Calculated properties

[DFT (PBEsol)] FeNi2 [P-3m1]: net magnetic moment μ = 1.23 Bohr magnetons per atom; vs experimental value: FeNi2 (alloy, Fm-3m): saturation moment per atom 1.444 μB (2 K, SQUID)
[r2SCAN shifted to the HSE06 gap] NaLi₂VS₄ [No. 121]: refractive index extrapolated to infinite wavelength = 2.30, ion-clamped dielectric constant = 5.27, index of refraction n for 589 nm light = 2.57, Δn(λ → ∞) = 0.016, birefringence at 589 nm = 0.036, direct absorption onset at α = 1 μm⁻¹ = 2.70 eV
[r2SCAN+rVV10] Pa-3 PtAs2(100) on Cmce Ba2PdF6(100): W_sep = 0.775 J m⁻², closest atomic contact across the interface = 2.25 Å, interface dipole potential step ΔV = 0.440 eV
[r2SCAN with HSE06 band edges] B₂CS [No. 122], Be_B defect, in the growth that favours it most: energy of formation for net charge 0 with the electron chemical potential at the VBM = 2.95 eV, energy of formation for net charge -1 with the electron chemical potential at the VBM = 3.02 eV